Computed values

r²SCAN run on fcc Pt finished: bulk resistivity at room temperature = 10.4 μΩ cm [lab value: resistivity = 10.6 μΩ cm (face-centered cubic)]
GGA-PBEsol run on Hf2TcAl (space group Fm-3m) finished: bulk resistivity at room temperature = 40.6 μΩ cm
r²SCAN run on Ba4TlSn3 (space group Pmm2) finished: bulk resistivity at room temperature = 95.8 μΩ cm
GGA-PBEsol run on cubic Laves phase ZrZn2, -2% [001] uniaxial strain finished: bulk resistivity at room temperature = 70.2 μΩ cm
GGA-PBEsol run on SrPd3Be2 (space group P6/mmm) finished: bulk resistivity at room temperature = 9.0 μΩ cm
r²SCAN run on hexagonal ReB2 (space group #194), -1% [0001] uniaxial strain finished: bulk resistivity at room temperature = 5.8 μΩ cm
GGA-PBEsol run on CuIn2 (space group I4/mcm), on the lattice of AgIn2 finished: bulk resistivity at room temperature = 16.7 μΩ cm
r²SCAN run on Au1 Zn1 (space group #221), with the lattice vectors of CuZn finished: bulk resistivity at room temperature = 3.0 μΩ cm
GGA-PBEsol run on NiAs-type PdSb, biaxial ε∥ = +3%, (0001) plane finished: bulk resistivity at room temperature = 16.9 μΩ cm
r²SCAN run on MAX-phase Ti2CGe finished: bulk resistivity at room temperature = 18.7 μΩ cm [lab value: resistivity = 30 μΩ cm (211 MAX phase, 300 K)]
r²SCAN run on B2 Th1 (space group #191) finished: bulk resistivity at room temperature = 14.0 μΩ cm
r²SCAN run on AlB2-type TaB2 (space group #191), under +3.6% shear between [1-100] and [0001] finished: bulk resistivity at room temperature = 12.8 μΩ cm [lab value: unstrained TaB2 (P6/mmm): resistivity = 14 μΩ cm (295 K, handbook value)]